## C13H11N3O7 (P21)
HSE06 results
calculated electronic band gap: 2.74 eV

## IrSbS (Pca21)
HSE06 results
calculated electronic band gap: 1.76 eV

## CoPd4Ni2Fe (P4mm)
HSE06 results
calculated electronic band gap: 0.00 eV

## Mn3O2F4 (C2)
HSE06 results
calculated electronic band gap: 0.96 eV

## NaLiCdBr4 (Imma)
HSE06 results
calculated electronic band gap: 4.11 eV

## defect chalcopyrite mercury thiogallate (I-4)
DD-r2SCANH with spin-orbit coupling results
calculated electronic band gap: 3.02 eV
lab value: band gap 2.84 eV

## Pu2O2S (P63/mmc)
HSE06 results
calculated electronic band gap: 1.79 eV

## EuPd2(SO4)4 (C2/m)
r²SCAN results
calculated electronic band gap: 0.00 eV

## magnesium mercury oxide Mg2HgO3 (P4/nmm)
WC results
calculated electronic band gap: 0.00 eV

## Hf2IrPtCu2Al2 (P-4m2)
MS0 results
calculated electronic band gap: 0.00 eV

## Rh-Pt compound RhPt5 (P4/mmm)
r²SCAN results
calculated electronic band gap: 0.00 eV

## ZrTiSe2S2 (Cm), superlattice with a 1 + 1 repeat
HSE06+D3(BJ) results
calculated electronic band gap: 0.47 eV

## chromium carbide Cr23C6 (Fm-3m)
PBE+D3 results
calculated electronic band gap: 0.00 eV
lab value: band gap 0 eV (metallic, no gap)

## HP1-SiS2 (P21/c), +1.2% shear strain between [010] and [100]
HSE06+D3 results
calculated electronic band gap: 4.32 eV

## Sn2GeSiO8 (Cmmm)
DD-RSH-CAM+SOC results
calculated electronic band gap: 5.05 eV

## radium strontium selenide Ra2SrSe3 (P-3m1)
HSE06 results
calculated electronic band gap: 2.96 eV

## CsVO(PO4) (P212121)
HSE06 results
calculated electronic band gap: 4.38 eV

## palladium phosphide PdP4 (C2/c)
HSE06 results
calculated electronic band gap: 0.00 eV

## rubidium hexafluoroarsenate (R-3m)
r²SCAN results
calculated electronic band gap: 6.59 eV

## lithium tetracyanoborate (P-43m)
HSE06 results
calculated electronic band gap: 8.03 eV

## disilver trioxide (Fdd2), under uniaxial strain of +3% in the [001] direction
DD-RSH-CAM+SOC results
calculated electronic band gap: 2.31 eV

## Sr15Ta8MoO24N8 (P1)
HSE06 results
calculated electronic band gap: 1.53 eV

## InCl2Br (C2/m), under +1.5% shear between [010] and [001]
HISS results
calculated electronic band gap: 4.88 eV

## Cs2HfCl4F2 (C2/m)
HSE06 results
calculated electronic band gap: 5.78 eV